Simulation summary

Formula	Space group	Case	experiment	Theory	Volume per atom [A^3/atom]
CaTa<sub>2</sub>N<sub>4</sub>	C2/m, monoclinic	-	-	r2SCAN meta-GGA	13.5
ZnAuF<sub>3</sub>	P4<sub>2</sub>/mmc, tetragonal	-	-	r2SCAN meta-GGA	17.1
CaIrGa	Pnma, orthorhombic	-	-	r2SCAN meta-GGA	19.2
Cd4MgS4Se	R3m	-	-	HSE06 hybrid DFT	25.6
LaTiCu<sub>2</sub>Ni<sub>2</sub>	P-3m1, trigonal	-	-	DFT (PBEsol)	16.1
CaBiSbB<sub>2</sub>O<sub>7</sub>	R3, rhombohedral	-	-	DFT (PBEsol)	12.5
Na<sub>2</sub>UV<sub>2</sub>O<sub>6</sub>	C2/m, monoclinic	-	-	r²SCAN+U	13.0
YLuCr<sub>2</sub>O<sub>8</sub>	I-4m2, tetragonal	superlattice with a 1 + 1 repeat	-	r2SCAN meta-GGA	13.0
CoCuO<sub>4</sub>	I4<sub>1</sub>md, tetragonal	-	-	PET-OMat-S (machine-learned potential)	9.4
Y<sub>4</sub>Au<sub>3</sub>In	P4/mmm, tetragonal	-	-	r2SCAN meta-GGA	24.0
ScPdB	Pmmm, orthorhombic	-	-	r2SCAN meta-GGA	13.4
Ga<sub>3</sub>AlAs<sub>2</sub>Sb<sub>2</sub>	Pmm2, orthorhombic	(100) biaxial strain, ε = -0.8%	-	DFT (PBEsol)	25.3
Hf<sub>4</sub>AuSi<sub>4</sub>	C2/m, monoclinic	-	-	r2SCAN meta-GGA	17.0
TiTa<sub>2</sub>Ru<sub>5</sub>B<sub>2</sub>	P4/mbm, tetragonal	-	-	r2SCAN meta-GGA	12.9
Be<sub>2</sub>HgSSe<sub>2</sub>	Cmc2<sub>1</sub>, orthorhombic	-	-	PET-MAD-S 1.6 (machine-learned potential)	19.5
Mo3S3Cl	R-3	-	-	r2SCAN meta-GGA	19.6
Cu<sub>2</sub>SiO<sub>3</sub>	Cmc2<sub>1</sub>, orthorhombic	-	-	r2SCAN meta-GGA	11.9
LaPt4Zn	F-43m	-	-	r²SCAN+D3(BJ)	18.1
Mg<sub>5</sub>PtAu<sub>2</sub>	Pbam, orthorhombic	-	-	r2SCAN meta-GGA	17.9
rhombohedral Bi<sub>2</sub>Te<sub>3</sub>	-	-	volume 33.87 Å³/atom (diffraction)	HSE06+D3	34.5
Mg<sub>2</sub>AuZn<sub>6</sub>	C2/m, monoclinic	-	-	r2SCAN meta-GGA	16.2
MgHf<sub>2</sub>Ti	P4/mmm, tetragonal	-	-	r2SCAN meta-GGA	21.0
Ti<sub>4</sub>GeB<sub>4</sub>N	R3m, rhombohedral	-	-	r2SCAN meta-GGA	10.2
EuGa<sub>2</sub>Sb<sub>2</sub>O<sub>7</sub>	R32, rhombohedral	-	-	r2SCAN meta-GGA	16.6